DFT results

## silver indium ditelluride (Pmc2$_1$)
r²SCAN+rVV10 results
bulk modulus: 44 GPa
experiment: AgInTe2 (chalcopyrite, I-42d): bulk modulus 29.6 GPa

## barium aluminum germanide BaAlGe (P$\bar{6}$m2)
PBE+D3(BJ) results
bulk modulus: 46 GPa

## zinc silicon nitride (P3m1), under biaxial strain of -2% in the (0001) plane
GGA-PBEsol results
bulk modulus: 208 GPa

## B$_3$N$_2$P (I$\bar{4}$m2), under biaxial strain of -1% in the (100) plane
GGA-PBEsol results
bulk modulus: 292 GPa

## BaCuB$_2$O$_5$ (C2)
r²SCAN results
bulk modulus: 62 GPa

## Li-Mg-Ag compound LiMg$_2$Ag$_3$ (P$\bar{3}$m1)
GGA-PBEsol results
bulk modulus: 65 GPa

## caesium copper trichloride (I4/mcm)
r²SCAN+rVV10 results
bulk modulus: 24 GPa
experiment: CsCuCl3 (distorted hexagonal perovskite, P6522): bulk modulus 17 GPa (300 K, synchrotron powder XRD in diamond anvil cell)

## copper thallium sulfide Cu$_2$TlS$_2$ (I4/mmm)
GGA-PBEsol results
bulk modulus: 51 GPa